[a Pourbaix diagram (r2SCAN, with tabulated energies of ions and oxides)] TaWTcC2N [Amm2], pH: 7: thermodynamic driving force for aqueous decomposition at pH 7 and a potential of 1.23 V = 5.26 eV per atom, proportion of atoms other than O and H forming aqueous or gaseous species at 1.23 V and pH 7 = 82 %, volume ratio of oxygen-containing solid products to the parent phase at pH 7 and 1.23 V = 0.9
[a Pourbaix diagram (r2SCAN+rVV10, with tabulated energies of ions and oxides)] double perovskite Ba2InTaO6, pH: 7: thermodynamic driving force for aqueous decomposition at pH 7 and a potential of 1.23 V = 0.17 eV per atom, proportion of atoms other than O and H forming aqueous or gaseous species at 1.23 V and pH 7 = 50 %, volume ratio of oxygen-containing solid products to the parent phase at pH 7 and 1.23 V = 0.5